Computed values

[DFT-HSE06] monoclinic TlNi(SO4)2 (#12): sizes of the largest moments within atomic spheres (Ni) = 1.34 μB
[DFT-HSE06] In2SiS (R-3m): energy of formation = 0.00 eV per atom
[DFT-r2SCAN] CaNi3AgB (P6/mmm): shear modulus = 56.4 GPa, Young's modulus = 147 GPa, Poisson ratio = 0.31, density = 6.84 g/cm³, hydrostatic bulk modulus = 126 GPa, universal anisotropy index = 0.34
[HISS] trigonal FrRbAg2Te2 (#164), [11-20]–[1-100] shear strain: +1.12%: theoretical smallest direct gap = 1.506 eV, energy relative to the unstrained cell = 0.261 meV/atom, shear stress = 0.203 GPa
[DFT-r2SCAN] monoclinic Ba2CaF8 (#8): electron mass (at 11° from [10−1]) = 3.6 m_e, electron mass (at 19° from [101]) = 37 m_e
[DFT-r2SCAN] cubic Mn3Ge (#223) (remark: doubtful): bulk modulus = 85 GPa [measured: Mn3Ge (hexagonal kagome, antiferromagnetic, P63/mmc): bulk modulus = 65.9 GPa (single crystal, 300 K, resonant ultrasound spectroscopy)]
[DFT-r2SCAN] cubic MgMn4S8 (#216): colour CIELAB (L*) = 62, colour CIELAB (a*) = 1, colour CIELAB (b*) = -5, colour CIELAB (C*) = 5
[r²SCAN+rVV10] triclinic C5H10Cl3MoO2 (#2): elastic constant (C44) = 10.4 GPa, elastic constant (C55) = 5.3 GPa, elastic constant (C66) = 5.7 GPa, elastic constant (C14) = -0.2 GPa, elastic constant (C15) = 2.4 GPa, elastic constant (C16) = -0.6 GPa
[DFT-r2SCAN] ZrRuSi2 (R-3m): energy of formation = -0.72 eV per atom
[DFT-r2SCAN] AlB2-type HoB2: wavelength (dip in reflectance) = 410 nm, reflectance (dip in reflectance) = 27 %
[r²SCAN+rVV10] triclinic Rb4PdAs2S8 (#2): shear modulus = 7.1 GPa, Young's modulus = 18.5 GPa, Poisson ratio = 0.31, density = 3.35 g/cm³, hydrostatic bulk modulus = 14.5 GPa, universal anisotropy index = 4.1
[LAK] tetragonal CoPtSi4 (#123), pressure: 6 GPa: volume = 13.8 Å³ per atom
[DFT-r2SCAN] hexagonal Ti5Si3C(10-10) slab (#193), top layer Si, then Ti: outer atoms move out from slab middle (Si) = -0.04 Å
[r²SCAN+rVV10] triclinic C20H20Br4O8 (#2): electron mass (at 15° from [1−10]) = 1.5 m_e, electron mass (at 9° from [110]) = 8.8 m_e
[WC] body-centered cubic K: volume = 72.6 Å³ per atom [measured: volume = 72.23 Å³/atom (78 K, diffraction)]
[r²SCAN+U] monoclinic TlV4O8 (#8): largest atomic moment = 1.40 μB, magnetisation = 0.39 T, lead of parallel spins over the best other order = 4 meV per magnetic atom
[DFT-r2SCAN] SrAu5Ga2 (Immm): colour CIELAB (L*) = 87, colour CIELAB (a*) = -3, colour CIELAB (b*) = 5, colour CIELAB (C*) = 6
[DFT-r2SCAN] tetragonal Zr5Ru4In (#123) (remark: metallic, and in good metals electrons carry most of the heat): bulk over shear modulus = 2.23, longitudinal sound speed = 5.26 km/s, transverse sound speed = 2.79 km/s, mean sound speed = 3.12 km/s, Debye temperature = 352 K, minimum lattice thermal conductivity = 0.87 W/(m K)
[DFT-r2SCAN] Cm2H4Te (R-3m): electron density of states mass = 3.9 m_e, effective density of conduction states at 300 K = 2e+20 per cm³, distance to the next conduction band of its spin = 0.07 eV, hole mass = 0.66 m_e, hole density of states mass = 1.8 m_e, effective density of valence states at 300 K = 6.1e+19 per cm³
[r²SCAN+rVV10 shifted to the HSE06 gap] tetragonal ZrOTe (#129): refractive index at long wavelengths = 3.21, electronic permittivity = 10.3, refractive index at 589 nm = 3.98, birefringence at long wavelengths = 0.537, birefringence at 589 nm = 0.888, onset of direct absorption at 1 per μm = 1.70 eV
[DFT-r2SCAN] amorphous Fe57B20P13Co10 (remark: a learned potential made the glass): density = 7.01 g/cm³
[DFT-r2SCAN] tetragonal NiPt2Ag (#123): states at Fermi level with spin-orbit coupling = 0.67 per eV per atom
[DFT-r2SCAN] YbNi3 (R-3m): net moment = 0.34 μB per atom [measured: saturation moment per atom = 0.5 μB (probably not fully saturated)]
[DFT-r2SCAN] rhombohedral Li(O2)4 (#166): electrons per atom (filled shells, O 2p) = 3.9, band centre from the Fermi level (filled shells, O 2p) = -6.23 eV
[r²SCAN+rVV10 and r²SCAN] trigonal CaMg5Sb4 (#164): electron Frohlich coupling = 0.731, electron polaron binding = 19 meV, electron polaron mass = 0.37 m_e, hole Frohlich coupling = 0.692, hole polaron binding = 18 meV, hole polaron mass = 0.29 m_e
[DFT-HSE06] monoclinic C4H11NO2 (#14): theoretical band gap = 6.89 eV
[LAK] Heusler Pd2TiSn (#225): energy of formation = -0.44 eV per atom
[HSE06+SOC] monoclinic Li2B2Se5 (#15), holes: Seebeck coefficient at 300 K (doping 1e+18 per cm³) = 488 μV/K, Seebeck coefficient at 300 K (doping 1e+19 per cm³) = 293 μV/K, Seebeck coefficient at 300 K (doping 1e+20 per cm³) = 125 μV/K, Seebeck coefficient at 300 K (doping 1e+21 per cm³) = 72 μV/K
[DFT-r2SCAN] orthorhombic Ge2ON2 (#36): rms displacement along one axis at 0 K (Ge) = 0.034 Å, rms displacement along one axis at 0 K (O) = 0.060 Å, rms displacement along one axis at 0 K (N) = 0.053 Å
[DFT-PBEsol] CoCrN2 (P63mc) (remark: without LO-TO splitting): top optical phonon = 852 cm⁻¹
[r²SCAN+SOC] ThCr2Si2-type SrCo2P2: magnetic anisotropy constant = -0.31 MJ/m³, magnetic anisotropy energy = -0.079 meV per magnetic atom, spin magnetisation = 0.16 T
[PBEsol+DMFT] tetragonal BaMn2PSb (#107): theoretical band gap = 0.00 eV